r2SCAN predicts that Y2N in P63mc has a ρ of 5.037 g/cm3, a mean NN distance of 2.421 angstrom, a unit-cell edge length a of 3.516 angstrom, a lattice constant c of 11.82 angstrom and an average distance from Y to its 3 nearest neighbors of 2.429 angstrom.
r2SCAN+rVV10 predicts that C6H6CoN8O4 in C2/c has a band gap pressure coefficient of -33.0 meV/GPa, a theoretical band gap volume deformation potential of 0.84 eV, a theoretical volume deformation potential of the minimum direct band gap of 0.54 eV, a slope of ln(magnetic moment) vs. ln(volume) of -0.02 and a K of 25.6 GPa.
r2SCAN gives YMo2B6 in Immm a bulk elastic modulus of 243 GPa.
r2SCAN with HSE06 band edges gives C on P's site in Li4SrP2 in R-3m (in the growth that favours it most) a defect formation energy E^f for a mid-gap Fermi level of 2.40 eV.
r2SCAN predicts that La3Ga4Si6 in P-3m1 has a volume-specific absorption cross-section σ_abs/V of a small sphere in H₂O (400–700 nm) of 12 μm²/μm³ and a volume-specific absorption cross-section σ_abs/V of a small sphere in H₂O (700–1350 nm) of 5.6 μm²/μm³.
r2SCAN+rVV10 gives C9H4MnN2O4 in P21/c a 11 component of the elastic stiffness tensor in Voigt notation of 60.8 GPa, a 12 component of the elastic stiffness tensor in Voigt notation of 37.1 GPa, a 13 component of the elastic stiffness tensor in Voigt notation of 47.8 GPa, a 22 component of the elastic stiffness tensor in Voigt notation of 41.7 GPa, a 23 component of the elastic stiffness tensor in Voigt notation of 27.9 GPa and a 33 component of the elastic stiffness tensor in Voigt notation of 58.7 GPa.
r2SCAN+rVV10 gives KNa2RhBr6 in R3 a zz component of the K electric-field-gradient tensor in its principal axis system of 0.23 ×10²¹ V/m², an asymmetry parameter η of the K EFG tensor of 0.00, a K NQCC (absolute value) of 0.339 MHz, a highest NQR transition frequency for K of 0.170 MHz, a zz component of the Rh electric-field-gradient tensor in its principal axis system of 0.37 ×10²¹ V/m² and an asymmetry parameter η of the Rh EFG tensor of 0.00.
r2SCAN+rVV10 gives La2PI2 in P-3m1 (remark: metallic, and in good metals electrons carry most of the heat) a ratio of bulk modulus to shear modulus of 1.85, a speed of sound (longitudinal) of 3.00 km/s, a transverse acoustic velocity of 1.68 km/s, an average acoustic velocity of 1.87 km/s, a Debye temperature (ΘD) of 170 K and a minimum lattice thermal conductivity of 0.33 W m-1 K-1.
r2SCAN predicts that SmOs2B2 in Fddd has a heat of formation of -0.53 eV per atom.
r2SCAN predicts that BaPdPtAu3 in P-6m2 has a worst-axis ρ0λ of 20.5 ×10⁻¹⁶ Ω m².
r2SCAN predicts that Li3Co2As2Cl in I4/mmm (spin-restricted) has a heat of formation of -0.84 eV per atom.
r2SCAN+rVV10 gives C13H18N2O3Sn in P-1 an electron density-of-states effective mass of 6.6 m₀, an effective density of states in the conduction band at 300 K of 4.3e+20 cm⁻³, a gap to the next-higher conduction band of 0.07 eV, a valence-band hole effective mass of 6.2 m₀, a density-of-states mass md* for holes of 6.8 m₀ and an effective DOS Nv (T = 300 K) of 4.5e+20 cm⁻³.
r2SCAN gives PtAu2Ga2Sn2 in C2/m a colour parameter L* of 85, a CIE a* of 2, a b* value of 0.00 and a C* of 2.
HSE06 predicts that BiCrSnO6 in P42nm has a theoretical energy band gap of 1.88 eV.
WC predicts that Pt2RhZn in Pmm2 (remark: doubtful: it includes the strain energy of another functional's geometry) has a heat of formation of -0.20 eV per atom.
r2SCAN with HSE06 band edges predicts that Cl on O's site in Sr2P6O17 in P21 (site 2a at 0.46 0.52 0.56, in the growth that favours it most) has a defect formation energy E^f for a mid-gap Fermi level of 1.63 eV.
r2SCAN gives Ag2ZrSn in P4/mmm a density of states at the Fermi level of 0.38 per eV per atom.
r2SCAN0 gives a Pt-for-Ge substitution (Pt(Ge)) (site 2 of 3) in wollastonite-type CaGeO3 (sublattice concentration 1/6) (remark: doubtful) a theoretical largest energy gap near the Fermi level of 2.973 eV.
r2SCAN predicts that DyFeAl4 in P21/m has a V/N of 17.3 Å³ per atom.
HSE06 gives La(SeO3)F in P21/m a theoretical direct gap Eg^dir of 5.81 eV and a theoretical band-gap energy (incl. SOC) of 5.68 eV.
r2SCAN predicts that D022 VAl3 (remark: metallic, and in good metals electrons carry most of the heat) has a ratio of bulk modulus to shear modulus of 1.19, a speed of sound (longitudinal) of 8.60 km/s, a transverse acoustic velocity of 5.41 km/s, an average acoustic velocity of 5.95 km/s, a Debye temperature (ΘD) of 728 K and a minimum lattice thermal conductivity of 1.8 W m-1 K-1.
r2SCAN gives Ag4BeF6 in Cc a closest Be–F contact distance of 1.54 angstrom and a closest Ag–F contact distance of 2.20 angstrom.
r2SCAN predicts that Sc3Ir5Si2 in P4/mbm has a density of states at the Fermi level of 0.24 per eV per atom.
r2SCAN+rVV10 predicts that cubic SrN2O6(111) with a hexagonal ThIr5(0001) overlayer (remark: this method failed a lab check: work of separation) has a work of separation (WoS) of 0.73 J/m².
HSE06 + SOC predicts that n-type carriers in tetragonal InTe in I4/mcm has a largest ratio of power factor to scattering time at 300 K with a thermopower of at least 100 μV/K in magnitude of 11 ×10¹⁰ W/(m K² s) and a largest ratio of power factor to scattering time at 600 K with a thermopower of at least 100 μV/K in magnitude of 37 ×10¹⁰ W/(m K² s).
r2SCAN predicts that Ba2Rh3IrSn4 in P-4m2 has a bulk elastic modulus of 91 GPa.
PBEsol gives LaV2CoIr in Cmcm (same cell size and shape as LaTi2CoIr) an average DOS within approximately ±0.2 eV of the Fermi level of 0.822 states/eV per atom.
r2SCAN predicts that Y6CuS4 in Cmcm has an unscreened plasma frequency of 2.54 eV, an rms Fermi velocity ⟨v_F²⟩^(1/2) of 3.38 ×10⁵ m/s, a bulk resistivity × electron mean free path of 28.3 ×10⁻¹⁶ Ω m², a minimum plasma frequency of 2.02 eV, a maximum plasma frequency of 2.93 eV and a product of resistivity and electron mean free path along the most favourable axis of 22.1 ×10⁻¹⁶ Ω m².
r2SCAN gives ZnNiCr4Se8 in F-43m a net spin moment of 0.71 μ_B/atom.
r2SCAN predicts that Sr3InRhO6 in R-3c has a ratio of bulk modulus to shear modulus of 1.87, a speed of sound (longitudinal) of 5.75 km/s, a transverse acoustic velocity of 3.21 km/s, an average acoustic velocity of 3.57 km/s, a Debye temperature (ΘD) of 442 K and a minimum lattice thermal conductivity of 1.2 W m-1 K-1.
r2SCAN+rVV10 predicts that Cu(O2)F in C2221 has a plasmonic figure of merit −ε′/ε″ at 633 nm of 0.18, a solar absorptance αs (opaque) of 48 %, an energy width ΔE of the hyperbolic window of 0.14 eV and an average interband contribution to Im(ε) in the 800–2500 nm range of 17.
BLYP gives C16 Zr2Ni in I4/mcm a heat of formation of -0.36 eV per atom. When it is measured, the formation enthalpy is -93.61 kJ/mol (298 K, direct synthesis calorimetry).